DFT results

crystal, symmetry, system, lab value, theory, volume [Å³ per atom]
Ag2Cu5, "R-3m, no. 166", -, -, EAM (force field), 14
Y2AlIrW2O12, P21, -, -, r2SCAN meta-GGA, 11
Nb3SICl6, "P3m1, no. 156", -, -, r2SCAN+rVV10, 24
CoPuBr6, "C2/m, no. 12", -, -, r2SCAN+U+rVV10, 31
Ni3Ge, "P63/mmc, no. 194", uniaxially strained by -2.4% along [1-100], -, r2SCAN+rVV10, 11
CaMoO4, "I41/amd, no. 141", -, "CaMoO4 (I41/a): volume 12.99 Å³/atom (298 K, diffraction)", PET-OMat-S (machine-learned potential), 15
AlTe, "R-3m, no. 166", -, -, DFT-LDA, 30
KBiS2, "R-3m, no. 166", -, "volume 27.18 Å³/atom (293 K, diffraction)", r2SCAN+rVV10, 27
GeSbO2I, "I4mm, no. 107", -, -, revTPSS, 19
FrGaGe, "P-6m2, no. 187", -, -, r2SCAN meta-GGA, 33
Y3Si5, "Fdd2, no. 43", -, -, r2SCAN meta-GGA, 20
hexagonal ZrO, -, -, ZrO (Fm-3m): volume 12.33 Å³/atom (diffraction), r2SCAN meta-GGA, 13